First-principles data

Compound & Symmetry & Case & Method & Remark & Result & observed \\
\hline
beta-lead orthovanadate & - & - & r2SCAN meta-GGA & - & volume 15.5 Å^3/atom & Pb3V2O8 (R-3m): volume 16.27 Å³/atom (diffraction) \\
vanadium dioxyfluoride (VO$_{2}$F) & Pnma, No. 62 & at 600 K & r²SCAN+rVV10 & - & κ$_{ph}$ ∥ b 5.0 W m⁻¹ K⁻¹ & - \\
BiSnBS$_{4}$ & P2$_{1}$, No. 4 & at 300 K & r²SCAN+rVV10 & - & cubic anharmonic force as a percentage of the harmonic force at classical thermal displacements 18; four-phonon percentage of the total scattering rate of heat-carrying phonons 17; coherences' conductivity κ$_{C}$ as a percentage of total lattice thermal conductivity 15 & - \\
(110)-oriented BeGeAs$_{2}$ surface & I$\bar{4}$2d, No. 122 & - & HSE06, as a correction to r²SCAN+rVV10 & - & surface HSE06 ionization potential 5.35 eV; electron affinity χ of the lowest-energy surface calculated with HSE06 4.07 eV & - \\
Rb$_{2}$NaEuF$_{6}$ & I4/m, No. 87 & - & r2SCAN meta-GGA & - & Na quadrupolar coupling magnitude 0.134 MHz; highest-frequency Na NQR line 0.069 MHz & - \\
polar orthorhombic ZrO$_{2}$(100)/cubic C(100) interface & - & - & r²SCAN+rVV10 with HSE06 band edges & - & valence band offset of the film with respect to the substrate -3.39 eV; conduction band offset of the film with respect to the substrate -3.19 eV & - \\
Cu4AuZn5 & P4/mmm & - & r2SCAN meta-GGA & - & closest Cu–Zn contact distance 2.53 angstrom; closest Au–Zn contact distance 2.73 angstrom & - \\
BaBiO$_{3}$(10$\bar{1}$)/ZnGa$_{2}$O$_{4}$(110) interface & - & - & r²SCAN+rVV10 & - & work per unit area to separate the interface into two free surfaces 1.82 J/m^2; d$_{min}$ (film–substrate) 1.85 angstrom; interface dipole -1.05 eV & - \\
KPrTe$_{2}$ & R$\bar{3}$m, No. 166 & - & HSEsol & - & theoretical band gap 0.00 eV & - \\
Hf$_{2}$Be$_{17}$ & R$\bar{3}$m, No. 166 & - & r2SCAN meta-GGA & metallic, and in good metals electrons carry most of the heat & K/μ 0.85; longitudinal sound velocity 8.42 km s⁻¹; S-wave velocity V$_{S}$ 5.70 km s⁻¹; average sound speed v$_{avg}$ 6.22 km s⁻¹; Debye temperature θ$_{D}$ 882 K; κ$_{ph}$,min 2.5 W m⁻¹ K⁻¹ & - \\
CuSnBi & F$\bar{4}$3m, No. 216 & - & r2SCAN meta-GGA & - & minimum optical phonon frequency ω$_{min}$ at the Γ point (imaginary modes negative) 73.10 cm⁻¹ & - \\
Li$_{5}$PTe & P4/mmm, No. 123 & - & MS0 & - & volume 16.6 Å^3/atom & - \\
Li$_{2}$CaLuF$_{8}$ & I$\bar{4}$, No. 82 & - & r2SCAN meta-GGA & - & saturation magnetic polarisation J$_{s}$ 0.083 T; Fermi-level spin polarization -100 % & - \\
Na$_{2}$SnAs$_{2}$Se$_{6}$ & P$\bar{3}$, No. 147 & - & r²SCAN+rVV10 shifted to the HSE06 gap & - & theoretical absorption onset energy minus bandgap 0.66 eV; direct optical absorption onset E$_{onset}$ at 10 μm⁻¹ 2.45 eV; absorption coefficient at 589 nm from direct transitions 6.0 per μm; theoretical maximum power conversion efficiency of a 0.5 μm thick solar cell from direct absorption 16.0 % & - \\
KCoGaF$_{6}$ & P312, No. 149 & - & PET-OMat-S (machine-learned potential) & without LO-TO splitting & top zone-centre optical mode 481 cm⁻¹ & - \\
C$_{17}$H$_{15}$NO$_{3}$ & P$\bar{1}$, No. 2 & - & r²SCAN+rVV10 & - & m$_{h}$* along a 1.7 mₑ & - \\
α-quartz silica & P3$_{2}$21, No. 154 & vacancy–S complex (VSi–SO) & HSE06 hybrid DFT & - & metastable ε(1-/2-) − E$_{v}$ 5.26 eV; metastable E$_{c}$ − ε(1-/2-) 2.52 eV; metastable ε(2-/3-) − E$_{v}$ 7.33 eV; metastable E$_{c}$ − ε(2-/3-) 0.45 eV & - \\
CaLaFe$_{2}$Ge$_{4}$ & P1, No. 1 & - & r2SCAN meta-GGA & - & plasma frequency ω$_{p}$ 1.55 eV; v$_{F}$,rms 2.05 ×10⁵ m/s; product of resistivity and mean free path 45.8 ×10⁻¹⁶ Ω m²; minimum plasma energy ħω_p 1.26 eV; maximum plasma frequency 1.77 eV; resistivity × MFP along the best axis 36.9 ×10⁻¹⁶ Ω m² & - \\
wolframite-type MgMoO4 & P2/c & -3.6% biaxial strain in the (001) plane & DFT (PBEsol) & without LO-TO splitting & top zone-centre optical mode 919 cm⁻¹ & - \\
La$_{2}$OSeF$_{2}$ & R$\bar{3}$m, No. 166 & F antisite on the Se site (FSe) & r²SCAN with HSE06 band edges & further charges may be stable & number of unpaired electrons per defect of charge +1 0.00; number of unpaired electrons per defect of charge 0 1 & - \\
BaZnOTe & P6$_{3}$mc, No. 186 & - & r²SCAN+rVV10 & - & ΔH$_{f}$ -1.85 eV atom⁻¹ & - \\
V$_{2}$TiSiC$_{4}$ & P3m1, No. 156 & +1.5% uniaxial strain along [0001] & DFT (PBEsol) & - & minimum optical phonon frequency ω$_{min}$ at the Γ point (imaginary modes negative) 91.00 cm⁻¹ & - \\
V2CrAl & F-43m & (210) surface & r2SCAN meta-GGA & - & surface energy γ 2.24 J/m^2 & - \\
Zr$_{2}$Pd$_{4}$Au$_{3}$ & C2/m, No. 12 & - & r2SCAN meta-GGA & - & shear modulus G 58.5 GPa; Young's modulus 158 GPa; ν 0.35; mass density 13.1 g cm⁻³; bulk modulus of elasticity 172 GPa; elastic anisotropy index Aᵁ 0.69 & - \\